DFT results

crystal  space group  system  experimental value  method  result
Ga7N3As3Sb  #44  -  -  r²SCAN  lattice constant a 3.666 Å; lattice constant b 3.725 Å; lattice constant c 36.84 Å; density 5.787 g/cm³; mean distance to the nearest neighbour 2.217 Å; shortest distance from As to its first shell of neighbours 2.377 Å
Ta3Ti2VC6  #2  W on the Ta site (W_Ta) (site 2 of 2), substituted fraction x = 1/6  -  r²SCAN  lattice constant a 3.092 Å; lattice constant b 5.334 Å; lattice constant c 8.149 Å; mean distance from the doped site to its 6 nearest neighbours 2.178 Å; change in volume per atom -0.726 %
Fe3Co4Ge2  P-3m1  -  -  GGA-PBEsol  lattice constant a 3.972 Å; lattice constant c 7.376 Å; density 9.038 g/cm³; mean distance to the nearest neighbour 2.425 Å
AlB2-type chromium diboride  -  -  a = 2.969, c = 3.066 Å (θ, AlB2 type)  HSE06+D3  lattice constant a 2.956 Å; lattice constant c 3.040 Å
Cu2CoSnS4  I-42m  -  a = 5.399 Å (tetragonal)  HSE  lattice constant a 5.418 Å; lattice constant c 10.884 Å
ThSe2Cl2  #12  -1.5% (001) biaxial strain  -  r²SCAN+D3(BJ)  lattice constant a 6.840 Å; lattice constant b 13.15 Å; lattice constant c 6.893 Å; density 5.269 g/cm³; mean distance to the nearest neighbour 2.607 Å; shortest distance from Cl to its first shell of neighbours 2.769 Å
ZrTeHI  #160  -  -  r²SCAN+D3(BJ)  lattice constant a 3.765 Å; lattice constant c 22.42 Å; density 6.276 g/cm³; mean distance to the nearest neighbour 2.557 Å
W3MoN4  #187  -  -  r²SCAN  lattice constant a 5.710 Å; lattice constant c 2.881 Å; density 14.37 g/cm³; mean distance to the nearest neighbour 2.179 Å
Ti2Pt2NiCuAl2  P-4m2  Mn substituting for Cu, 1 in 4  -  r²SCAN  lattice constant a 4.299 Å; lattice constant c 6.066 Å; mean distance from the doped site to its 8 nearest neighbours 2.621 Å; change in volume per atom -0.600 %
Hg4CdSe4Te  #44  -  -  r²SCAN  lattice constant a 4.441 Å; lattice constant b 4.446 Å; lattice constant c 31.11 Å; density 7.343 g/cm³; mean distance to the nearest neighbour 2.697 Å; mean distance from Cd to its 4 nearest neighbours 2.743 Å
Ti4IrNi3  #166  +1.6% (0001) biaxial strain  -  r²SCAN  lattice constant a 4.329 Å; lattice constant c 20.60 Å; density 8.338 g/cm³; mean distance to the nearest neighbour 2.552 Å; shortest distance from Ir to its first shell of neighbours 2.655 Å; longest distance from Ir to its first shell of neighbours 2.960 Å
D022 VAl3  I4/mmm  -  a = 3.78, c = 8.322 Å (tetragonal)  PBE0  lattice constant a 3.729 Å; lattice constant c 8.244 Å
Y3CuAg2Al3  P-62m  -  -  r²SCAN  lattice constant a 7.242 Å; lattice constant c 4.066 Å; density 5.638 g/cm³; mean distance to the nearest neighbour 2.772 Å
CrB-type niobium monoboride  -  -  a = 3.297, b = 8.722, c = 3.165 Å (on the paper's own axes)  LAK  lattice constant a 3.329 Å; lattice constant b 8.825 Å; lattice constant c 3.185 Å
Ba2HgS5  #62  -  a = 12.19, b = 8.677, c = 8.371 Å (293 K, diffraction, on the paper's own axes)  PBE+D3  lattice constant a 12.150 Å; lattice constant b 8.573 Å; lattice constant c 8.311 Å
Rb2KAg3Sb2  R-3m  -  -  r²SCAN  lattice constant a 6.355 Å; lattice constant c 22.91 Å; density 4.830 g/cm³; mean distance to the nearest neighbour 3.122 Å
Y2MnSe4  #141  Fe on the Mn site (FeMn), substituted fraction x = 1/4  -  r²SCAN  lattice constant a 8.184 Å; lattice constant c 11.52 Å; mean distance from the doped site to its 4 nearest neighbours 2.519 Å; change in volume per atom -0.648 %
CrAsSiO  #129  -  -  r²SCAN  lattice constant a 4.080 Å; lattice constant c 8.784 Å; density 3.885 g/cm³; mean distance to the nearest neighbour 2.251 Å
ZnIn3AsTe4  #1  P1 ordered phase, 50% dissimilar pairs  -  HSE  lattice constant a 6.202 Å; lattice constant b 7.572 Å; lattice constant c 7.594 Å; density 5.561 g/cm³; mean distance to the nearest neighbour 2.639 Å
macedonite (lead titanate)  -  -  a = 3.904, c = 4.152 Å (tetragonal perovskite, 300 K)  HSE  lattice constant a 3.808 Å
Pb2CdZnSe4  #6  P = 0.5 GPa  -  HSE  lattice constant a 6.576 Å; lattice constant b 4.197 Å; lattice constant c 9.113 Å; density 5.996 g/cm³; mean distance to the nearest neighbour 2.607 Å; shortest distance from Zn to its first shell of neighbours 2.481 Å
NdB6  Pm-3m  -  a = 4.11 Å (CaB6 type (D21))  r²SCANh  lattice constant a 4.124 Å
PbZnSeTe  -  atomically thin sheet, bilayer, parallel stacking, Se over Zn  -  HSE06+D3  lattice constant a 4.268 Å; mean distance to the nearest neighbour 2.683 Å; height between the outermost atoms 13.31 Å; spacing of the two layers' centres 8.331 Å
Ca2IrPd3Sn4  #115  In on the Sn site (InSn) (site 1 of 3), substituted fraction x = 1/16  -  r²SCAN  lattice constant a 4.383 Å; lattice constant c 11.37 Å; mean distance from the doped site to its 4 nearest neighbours 2.748 Å; change in volume per atom -0.089 %
Sn2AsTe  #166  Se on the Te site (SeTe), substituted fraction x = 1/7  -  r²SCAN  lattice constant a 4.213 Å; lattice constant c 21.24 Å; mean distance from the doped site to its 6 nearest neighbours 3.050 Å; change in volume per atom -1.152 %
SrZn3Ga2  #191  -  -  r²SCAN  lattice constant a 5.675 Å; lattice constant c 4.129 Å
CsMnBr3 (cesium manganese bromide)  #194  -  a = 7.618 Å (CsNiCl3 type)  r²SCAN+rVV10  lattice constant a 7.555 Å; lattice constant c 6.385 Å
PtAu3  #25  -  -  r²SCAN  lattice constant a 2.839 Å; lattice constant b 4.826 Å; lattice constant c 4.945 Å; density 19.26 g/cm³; mean distance to the nearest neighbour 2.832 Å
MnAl2Ge  Cmcm  spins ferromagnetic  -  GGA-PBEsol  lattice constant a 3.819 Å; lattice constant b 7.634 Å; lattice constant c 7.872 Å; density 5.254 g/cm³; mean distance to the nearest neighbour 2.475 Å
La3LuO6  #156  P = 15 GPa  -  HSE  lattice constant a 3.776 Å; lattice constant c 11.33 Å; density 8.163 g/cm³; mean distance to the nearest neighbour 2.295 Å; shortest distance from Lu to its first shell of neighbours 2.112 Å; longest distance from Lu to its first shell of neighbours 2.220 Å
CdZrF6 (cadmium hexafluorozirconate)  #163  -  -  HSE  lattice constant a 5.595 Å; lattice constant c 10.22 Å; density 3.809 g/cm³; mean distance to the nearest neighbour 2.042 Å; shortest distance from Cd to its first shell of neighbours 2.244 Å; longest distance from Cd to its first shell of neighbours 2.244 Å
HgZnTe2  P3m1  -  -  HSE  lattice constant a 4.483 Å; lattice constant c 14.78 Å; density 6.730 g/cm³; mean distance to the nearest neighbour 2.726 Å